formula; space group; method; result; measured
(0001) Au2Ga2Zn surface; P63/mmc; r²SCAN; surface energy γ 0.8 J/m2; -
Bi2Ni2S5; C2/m; r2SCAN+rVV10; formation energy from the elements -0.4 eV per atom; -
BRe3; Cmcm; revPBE+D3; cell volume per atom 12 Å³/atom; volume = 12.21 Å³/atom (diffraction)
Sr2CuNiN2; Pmmm; r²SCAN; "real part of the dielectric constant at a wavelength of 633 nm 5.4; imaginary part of the relative permittivity at 633 nm 4.2"; -